| Element | Ionization energy (eV) |
|---|---|
| europium (Eu) | 5.67 |
| gadolinium (Gd) | 6.15 |